Simulation summary

We ran r²SCAN on ordered Cd₁.₅Hg₀.₅MnTe₃ (P3m1) (remark: not the ground state) and found that its volume per atom is 34.2 A^3/atom.
We ran r²SCAN on Na₂OsF₇ (Fd3̄m) and found that its volume per atom is 13.1 A^3/atom.
We ran r²SCAN on Zr₆C₄As (Cmcm) and found that its volume per atom is 15.1 A^3/atom.
Measurements on KCu3S2 (C2/m) find a volume of 18.23 Å³/atom (diffraction). When KCu₃S₂ (C2/m) is calculated with r²SCAN, the volume per atom is 17.8 A^3/atom.
We ran r2SCAN+rVV10 on K2SnGeCl6 (R3) and found that its volume per atom is 31.3 A^3/atom.
When ZrNbAl (Cm) (no spin) is calculated with r²SCAN, the volume per atom is 18.8 A^3/atom.
We ran PET-OMAD-S+D3(BJ) (machine-learned potential) on Ag2HgGeSe3Te (Cm) (at 2 GPa) and found that its volume per atom is 23.8 A^3/atom.
In experiments on C18H10S2 (P21/c), the volume is 10.55 Å³/atom (120 K, diffraction). We ran PET-OMAD-S+D3(BJ) (machine-learned potential) on C₁₈H₁₀S₂ (P2₁/c) and found that its volume per atom is 9.8 A^3/atom.
When SrCa5S6 (C2/m) is calculated with GGA-PBEsol, the volume per atom is 23.1 A^3/atom.
We ran HSE on ordered PbSe₀.₅Te₀.₅ (P3m1) and found that its volume per atom is 40.2 A^3/atom.
When Fe7Pd6 (Pbam) is calculated with r²SCAN, the volume per atom is 13.5 A^3/atom.
We ran GGA-PBEsol on Ir2AlIn (P-3m1) and found that its volume per atom is 15.1 A^3/atom.
When Y₆PdAg₅ (Cmmm) is calculated with r²SCAN, the volume per atom is 23.4 A^3/atom.
When HgPbCl₆ (R3̄) is calculated with optB88-vdW, the volume per atom is 26.7 A^3/atom.
When ordered CaS₀.₂₅Se₀.₇₅ (R3̄m) is calculated with r²SCAN, the volume per atom is 25.5 A^3/atom.
We ran r2SCAN+rVV10 on CsICl₆ (C2/c) and found that its volume per atom is 29.6 A^3/atom.
We ran r2SCAN+rVV10 on Li5InS4 (Pmmn) and found that its volume per atom is 19.0 A^3/atom.
When SrMgAg₂In₂ (P3̄m1) (+1% biaxial strain in the (0001) plane) is calculated with HSE, the volume per atom is 25.6 A^3/atom.
When Ca₂AuO₂I (R3̄m) (+1.5% biaxial strain in the (10-10) plane) is calculated with GGA-PBEsol, the volume per atom is 21.3 A^3/atom.
When KAsF6 (R-3) is measured, the volume is 14.17 Å³/atom (291 K, diffraction). We ran GGA-PBEsol on KAsF6 (C2/m) and found that its volume per atom is 15.7 A^3/atom.
When MgBeZn₂Te₄ (P3m1) is calculated with AM05, the volume per atom is 28.0 A^3/atom.
When Cu₂ZnO₄ (I4₁/a) is calculated with r²SCAN, the volume per atom is 10.2 A^3/atom.
We ran r²SCAN on RhIrGe₄ (C2/c) and found that its volume per atom is 17.1 A^3/atom.
In the lab, InSb2Se4Br (C2/m) shows a volume of 27.35 Å³/atom (293 K, diffraction). When InSb₂Se₄Br (C2/m) is calculated with SCAN, the volume per atom is 28.2 A^3/atom.